When carlinite (Tl₂S) (structure from r2SCAN with the rVV10 vdW correction) is calculated with r²SCAN+rVV10 with independent particles and HSE06's gap, where absorption reaches 1 per μm (remark: by direct transitions alone, 0.20 eV above the indirect gap), the calculated optical bandgap is 1.55 eV. Experimentally, it has a band gap of 1.12 eV (anti-CdI2-type superstructure, optical absorption).
When monoclinic Li₂MoO₃(TeO₃) (P2₁/c, no. 14) (structure from r2SCAN relaxation) is calculated with G0W0 and the Bethe-Salpeter equation, for the lowest exciton, which may be dark or indirect (remark: estimated for the indirect exciton, with the direct one at 3.99 eV), the calculated optical bandgap is 3.90 eV.
We ran r²SCAN+rVV10 with independent particles and HSE06's gap, where absorption reaches 1 per μm on monoclinic Gd(NO₃)(OH)₂ (P2₁, no. 4) (structure from r2SCAN with the rVV10 vdW correction) and found that its calculated optical bandgap is 5.61 eV.